First-principles data

GeSbAsO$_6$ [P312] by r2SCAN+rVV10 => crystallographic density D$_x$ 5.92 g/cm^3, energy above the convex hull of competing phases 79 meV atom⁻¹, cohesive energy 4.52 eV/atom
Ge$_2$BiP$_3$ [Pnma] by r2SCANh => formation energy from the elements 0.01 eV/atom
SrCaRh$_2$Si$_4$ [Amm2], element: Rh by a learned potential, harmonic, on a structure that the potential relaxed and DFT didn't => minimum optical mode frequency at Γ from a machine-learning force field (MLFF, imaginary modes negative) 50 1/cm, maximum phonon frequency at Γ from a machine-learned interatomic potential (no NAC) 415 1/cm, lowest vibrational wavenumber among modes that double the unit cell (machine-learned force field, negative when imaginary) 33 1/cm, MLIP minimum phonon frequency ω$_{min}$ (negative if imaginary, otherwise 0) 0 1/cm, maximum phonon frequency (machine-learning potential) 416 1/cm, MLIP-predicted mean phonon wavenumber 207 1/cm
Sr2ZnN2 [I4/mmm], +2.25% biaxial strain in the (001) plane by GGA-PBEsol (remark: doubtful) => reciprocal of the direction-averaged inverse hole effective mass 0.777 m_e
bcc Fe [Im-3m], (111) surface, 7.2 Å film by GGA-PBEsol (remark: doubtful) => mean density of states in a window of roughly ±0.2 eV centred on E$_F$ 1.164 states/eV per atom, spin polarization near the Fermi level -0.63 %
NaHCl2 [C2/m] by r2SCAN+rVV10 => computed E$_g$^dir 6.29 eV
CrCoGe [P-62m] by GGA-PBE => crystallographic density D$_x$ 7.80 g/cm^3, cohesive energy 4.37 eV/atom, N(E$_F$) 0.86 per eV per atom
cadmium telluride, -3% uniaxial strain along [111], other dimensions held by revTPSS => reciprocal of the direction-averaged inverse hole effective mass 0.197 m_e, strain-induced change in total energy 6.324 meV atom⁻¹, longitudinal stress in uniaxial tension (+) or compression (−) -1.901 GPa [measured: unstrained CdTe (zincblende, F-43m): hole mass = 0.63 m_e (300 K)]
copper germanide [Fm-3m] by r²SCAN => crystallographic density D$_x$ 8.78 g/cm^3, cohesive energy 3.82 eV/atom, N(E$_F$) 0.22 per eV per atom
potassium sodium hexafluorosilicate [R3] by r²SCAN => magnetic moment 0.00 μB/atom
ordered Ge$_{0.375}$Si$_{0.625}$ [P-4m2] by GGA-PBEsol => Hill-averaged shear modulus G$_H$ 58.60 GPa, Young's modulus E in the Hill approximation 142.8 GPa, C$_{11}$ 170.9 GPa, C$_{12}$ 27.96 GPa, C$_{13}$ 55.08 GPa
CuTaW$_2$ [P4mm] by r²SCAN => Debye temperature from elastic constants 340.8 K
TiGe$_3$ [I4/mmm], on the lattice of TiGa3 by GGA-PBEsol => in-plane ρλ product 8.906 10⁻¹⁶ Ω m², product of resistivity and electron mean free path along the c direction 10.04 10⁻¹⁶ Ω m²
Hg$_2$Sb$_4$O$_5$Br$_4$ [C2] by r²SCAN => computed Kane energy parameter of the lowest vertical band-to-band transition 1.13 eV
Cs2AgUCl6 [Fm-3m] by r2SCAN+rVV10 => crystallographic density D$_x$ 4.31 g/cm^3, energy above the convex hull of competing phases 113 meV atom⁻¹, cohesive energy 3.89 eV/atom
famatinite Cu$_3$SbS$_4$ [I-42m] by vdW-DF2 => cell volume per atom 22.7 Å³/atom [measured: volume = 19.49 Å³/atom (diffraction)]
(HF)3(NF3) [P21] by r2SCAN+rVV10 => cell volume per atom 10.8 Å³/atom
Sr$_2$CrMoO$_6$ [C2/m] by r2SCAN+U => computed E$_g$^dir 0.78 eV
Ru$_2$Al$_2$Si [I4/mmm] by r²SCAN => crystallographic density D$_x$ 7.20 g/cm^3, energy above the convex hull of competing phases 80 meV atom⁻¹, cohesive energy 5.56 eV/atom, N(E$_F$) 0.13 per eV per atom
rocksalt lanthanum monoselenide [Fm-3m], +1% biaxial strain in the (001) plane by PET-OMat-S (machine-learned potential) (remark: without LO-TO splitting) => highest-frequency Γ mode without LO–TO splitting 178 1/cm
LaPtGe [I41md] by r²SCAN => crystallographic density D$_x$ 9.76 g/cm^3, energy above the convex hull of competing phases -69 meV atom⁻¹, cohesive energy 5.70 eV/atom, N(E$_F$) 0.57 per eV per atom
NaPb$_2$IO$_6$ [Fm-3m] by HSE06, of the electrons alone, at long wavelengths => linear birefringence 0.000, refractive index n 2.116
LaPtAs [P6$_3$/mmc] by r2SCANh => computed energy gap 0.00 eV
TlC2O2 [Fmm2] by r2SCAN+rVV10 => magnetic moment 0.00 μB/atom